Co
Ionization energy: 7.88 eV

Ni
Ionization energy: 7.64 eV

Cu
Ionization energy: 7.73 eV

Zn
Ionization energy: 9.39 eV